DFT results

With r2SCAN+rVV10, we obtain for Na3AlBi2 (Ibam, orthorhombic) an atomic volume of 29 Å^3/atom.

With DFT (r2SCAN), we obtain for ThAu2 (P6/mmm, hexagonal) an E_form of -0.8 eV per atom.

With r2SCAN+rVV10, we obtain for NaAlGe (P4/nmm, tetragonal) a density of 3.26 g/cm³, an energy relative to competing phases of -120 meV atom⁻¹, an E_coh per atom of 3.23 eV per atom and a N(EF) of 0.10 per eV per atom.

With r2SCAN+rVV10, we obtain for Na2BaPb (Fm-3m) an E_form of -0.4 eV per atom.

Calculations on Cu2CdSnTe4 (I-4, tetragonal) with r2SCAN+rVV10 yield a density of 6.07 g/cm³, an energy relative to competing phases of 15 meV atom⁻¹ and an E_coh per atom of 3.12 eV per atom. In the lab, Cu2CdSnTe4 (monoclinic) shows a density of 6.14 g/cm³.

With DFT (LDA), we obtain for PbZn3SeSTe2 (Cm) a calculated minimum direct energy gap of 1.243 eV.

With DFT-PBEsol, we obtain for rock-salt lanthanum monosulfide (Fm-3m, cubic) (under biaxial strain of +1% in the (001) plane) an atomic volume of 25 Å^3/atom. Experiment gives unstrained LaS (Fm-3m) a volume of 24.24 Å³/atom (diffraction).

Calculations on BaCaZr2O6 (R32, rhombohedral) with DFT (r2SCAN) yield a density of 5.40 g/cm³, an energy relative to competing phases of 51 meV atom⁻¹ and an E_coh per atom of 6.80 eV per atom.

With PET-OMat-S (machine-learned potential), we obtain for Ga2AlP2N (I-4m2, tetragonal) an elastic stiffness c44 of 70.53 GPa, a Voigt-Reuss-Hill Poisson ratio ν_VRH of 0.250, a Vickers hardness (empirical model) of 8.618 GPa, a polycrystalline longitudinal sound velocity of 6.682 km/s, a vt (polycrystal) of 3.858 km/s and a Debye temperature ΘD from the average sound velocity of 491.2 K.

Calculations on CsAu (cesium auride) (Pm-3m, cubic) with DFT (LDA) yield an electron effective mass of 0.21 m₀.

With PBEsol+D3, we obtain for Au2S (gold(I) sulfide) (Pn-3m, cubic) (under biaxial strain of -1% in the (001) plane) an atomic volume of 23 Å^3/atom. Measurements on unstrained Au2S (Pn-3m) find a volume of 21.09 Å³/atom (diffraction).

Calculations on NiCuSn (I4mm, tetragonal) with DFT-PBEsol yield a density of 9.395 g/cm³, an average nearest-neighbor distance of 2.590 Å, a lattice parameter a of 3.272 Å, a c of 7.957 Å and a mean Sn-site bond distance (CN = 14) of 2.845 Å.

With DFT-PBEsol, we obtain for rock-salt titanium nitride (Fm-3m, cubic) a density of 5.531 g/cm³, an average nearest-neighbor distance of 2.102 Å, a lattice parameter a of 4.204 Å and a mean interatomic distance between titanium and its 6 nearest neighbouring atoms of 2.102 Å. As measured, it has a density of 5.43 g/cm³ (theoretical density) and a = 4.235 Å (NaCl type).

With hybrid DFT (HSE06), we obtain for the (001) surface of CaCl2-type CaBr2 (Pnnm) (4.3 Å film) a surface ionization potential (IP) of 8.3 eV.

Calculations on KSn2Br5 (I4/mcm, tetragonal) with r2SCAN+rVV10 yield a magnetization M of 0.0 μB per atom.

With PBEsol+DMFT at 600 K with a fixed double counting, paramagnetic, we obtain for LaCoGe (P4/nmm) (double counting: fixed, kelvin: 600) a paramagnetic DMFT band gap of 0.0 eV, a mass renormalisation factor within DMFT of 2.1, a γ per formula unit (DMFT) of 20.3 mJ/(mol K²), a DMFT long-time local moment along one axis in the paramagnetic state, maximum over sites of 0.6 Bohr magnetons and a max. local √⟨m_z²⟩ (DMFT) of 1.53 Bohr magnetons.

Calculations on rock-salt PbSe (Fm-3m) (at 2 GPa) with DFT-PBEsol yield a Hill shear modulus of 31.81 GPa, a Hill Young's modulus EH of 81.55 GPa, an elastic stiffness c11 of 161.0 GPa, an elastic stiffness c12 of 12.95 GPa, an elastic stiffness c44 of 16.59 GPa and a Voigt-Reuss-Hill Poisson ratio ν_VRH of 0.282. Experiment gives PbSe (Fm-3m) at ambient pressure a shear modulus of 25.3 GPa (300 K, ultrasonic pulse-echo), a Young's modulus of 65.2 GPa (300 K, from measured sound speeds, ultrasonic pulse-echo), a C12 of 19 GPa (300 K), a C44 of 15.9 GPa (300 K) and a Poisson's ratio of 0.29 (300 K, from measured sound speeds, ultrasonic pulse-echo). Experiment gives PbSe (cubic, Fm-3m) at ambient pressure a C11 of 124 GPa.

Calculations on LuSF (R-3m, rhombohedral) with DFT (r2SCAN) yield an atomic volume of 18 Å^3/atom. Experiment gives LuSF (R-3m) a volume of 18.72 Å³/atom (diffraction).

With MACE-MPA-0 (machine-learned potential), we obtain for PtRhCu6 (P-6m2, hexagonal) a bulk modulus K of 153 GPa.

Calculations on NaZnSb (Pnma) with DFT (r2SCAN) yield an E_form of -0.4 eV per atom.

With r2SCAN+rVV10, we obtain for CaBiO2Br (I4mm, tetragonal) a magnetization M of 0.0 μB per atom.

With r2SCAN+rVV10, we obtain for BaCu2S2 (I4/mmm) (+3% biaxial strain in the (001) plane) a calculated minimum direct energy gap of 0.393 eV. Experiment gives unstrained BaCu2S2 (α, Pnma) a band gap of 2.3 eV.

Calculations on K2Cu3S3 (P-62m) with DFT (r2SCAN) yield a magnetization M of 0.0 μB per atom.

Calculations on CsPt2O6 (Fd-3m, cubic) with DFT (r2SCAN) yield an E_form of -0.7 eV per atom.